First-principles data

Compound, Symmetry, System, Method, Remark, Result, expt.
cubic CaF₂, -, -, LDA, -, theoretical bandgap 7.3 eV, band gap = 12.2 eV
Pb₂Pd(SeO₃)₂Cl₂, No. 14, -, r2SCAN, -, minimum Se–O interatomic distance 1.70 Å; minimum Pd–O interatomic distance 2.00 Å; minimum Pd–Cl interatomic distance 2.31 Å; minimum Pb–O interatomic distance 2.40 Å, -
intermetallic LaNiZn₂Ga, No. 123, -, r2SCAN, -, La 5d orbital occupancy per atom 2.8; DOS-weighted average of E − EF over occupied La 5d states -2.07 eV; La 4f orbital occupancy per atom 0.1; DOS-weighted average of E − EF over occupied La 4f states -1.98 eV; Ni 3d orbital occupancy per atom 9.0; DOS-weighted average of E − EF over occupied Ni 3d states -2.44 eV, -
amorphous Hf2Tm2O7 on GaN, -, -, r2SCAN with hybrid band edges, a learned potential made the glass; 4f levels left out, valence band offset (barrier for holes from GaN into Hf₂Tm₂O₇) 1.29 eV, -
thallium magnesium fluoride (Tl₂MgF₈), No. 12, -, r2SCAN shifted to the HSE06 gap, -, "E_onset (direct absorption, α = 1/μm) 4.37 eV; theoretical absorption onset relative to the band gap 0.07 eV; E_onset (direct absorption, α = 10/μm) 5.39 eV; coefficient of direct absorption for 589 nm light 0.00 per μm; maximum theoretical PV efficiency for a 0.5-micrometer-thick absorber (direct absorption only) 0.0 %", -
cesium thallium chloride (Cs₃TlCl₆), No. 14, -, r2SCAN+rVV10, -, splitting of the top two valence bands 0.00 eV, -
SiAs₂S₅, No. 14, -, r2SCAN+rVV10, -, theoretical minimum vertical gap between the valence and conduction bands 2.24 eV, -
yttrium cobalt oxide (YCo₃O₆), No. 12, "(101̄)-oriented surface, 3 O termination above YCo₃", r2SCAN+U, -, γ_surf 1.5 J/m², -
cubic CsMnF3, Pm-3m, -, r2SCAN+U, -, vibrational contribution to the free energy at 50 K 35 meV/atom; vibrational contribution to the free energy at 100 K 32 meV/atom; vibrational contribution to the free energy at 200 K 15 meV/atom; vibrational contribution to the free energy at 298 K -12 meV/atom; vibrational contribution to the free energy at 600 K -138 meV/atom; vibrational contribution to the free energy at 1000 K -364 meV/atom, -
Cu₂ZnSiTeSe₃, No. 8, for T = 600 K, r2SCAN, -, phonon frequency at which cumulative κ_lat reaches 50% of the total 32 1/cm; phonon frequency at which cumulative κ_lat reaches 90% of the total 71 1/cm, -
Cm(HF)(BF₄)₂F, No. 11, -, r2SCAN, -, average QTAIM charge on Cm 2.44 e; average partial charge on boron by Bader partitioning 2.53 e; average partial charge on hydrogen by Bader partitioning 0.77 e; average partial charge on fluorine by Bader partitioning -0.83 e, -
intermetallic TaCo₂, No. 2, -, PBEsol, -, volume 12 Å³ per atom, TaCo2 (Fd-3m): volume = 12.59 Å³/atom (diffraction)
yttrium manganese germanide (YMn₂Ge₂), No. 139, -, r2SCAN, -, net magnetic moment μ 0.0 μB per atom, -
Cd(OH)Cl, R-3m, -, HSE06, -, theoretical bandgap 0.0 eV, -
intermetallic LaNi₃Ga₂, No. 191, -, r2SCAN, -, volume 16 Å³ per atom, -
Y8CAs4S3, R-3m, -, r2SCAN, -, DOS-weighted average of E − EF over occupied As 4p states -2.91 eV; S 3p orbital occupancy per atom 4.7; DOS-weighted average of E − EF over occupied S 3p states -5.12 eV, -
C₂₀H₁₄O₂S₂, No. 15, -, r2SCAN+rVV10, -, density of states effective mass for electrons 8.8 m_e; NC (300 K) 6.5e+20 per cm³; spacing of the two lowest CBs 0.00 eV; effective mass of a hole (m*h) 14 m_e; hole density-of-states effective mass 9.4 m_e; VB effective density of states at room temperature 7.2e+20 per cm³, -
InGa₂TeSe₂, No. 8, "2D sheet, 2 ML", r2SCAN+D3(BJ)-ATM, -, cleaving energy 0.2 J/m², -
intermetallic NiAgIn₄, No. 125, superlattice period 1 + 1, PBEsol, -, formation energy per atom -0.1 eV per atom, -
FeCo2Ga, Fm-3m, -1.5% uniaxial strain along [111], PBEsol+DMFT, -, highest long-lived on-site d-electron moment in the paramagnetic (PM) phase 2.593 μ_B; largest instantaneous d-shell magnetic moment 2.795 μ_B, -
MgMnO4, C2221, -, r2SCAN+U, -, μ0M 0.16 T; spin polarization of the density of states at the Fermi level 100 %, -
barium cerium protactinium oxide (Ba₂CePaO₆), No. 225, -, r2SCAN, -, Ba 5p orbital occupancy per atom 5.9; normalized first moment of the occupied Ba 5p projected density of states about the VBM -15.70 eV; Ce 5d orbital occupancy per atom 1.3; normalized first moment of the occupied Ce 5d projected density of states about the VBM -6.08 eV; Ce 4f orbital occupancy per atom 1.3; normalized first moment of the occupied Ce 4f projected density of states about the VBM -0.83 eV, -
magnesium zinc oxide (MgZn₂O₃), No. 44, "point defect Znᵢ, in the growth regime where the defect forms most readily", r2SCAN with HSE06 band edges, further charges may be stable, energy of formation for net charge +2 with the electron chemical potential at the VBM -1.80 eV, -
Ge(110) with an Ir₂Si overlayer, -, -, r2SCAN with HSE06 band edges, -, n-type barrier height 0.66 eV; p-type barrier height -0.01 eV, -